scheelite-type CaMoO4 (I41/a) by r²SCAN → density 4.27 g/cm³, cohesive energy 5.93 eV/atom; vs measured: density = 4.35 g/cm³
CsPrPt$_2$ (R$\bar{3}$m) by r²SCAN → density 8.61 g/cm³, energy above competing phases 320 meV/atom
MnPd (P4/mmm) by GGA-PBEsol → density 9.609 g/cm³, mean distance to the nearest neighbour 2.671 Å, lattice constant a 2.773 Å, lattice constant c 3.627 Å, mean distance from the Pd site to its 12 nearest neighbours 2.705 Å; vs measured: a = 2.877, c = 3.585 Å (diffraction)
(SBr2)(POBr3) (P-1) by r2SCAN+D4 → density 3.29 g/cm³, energy above competing phases 57 meV/atom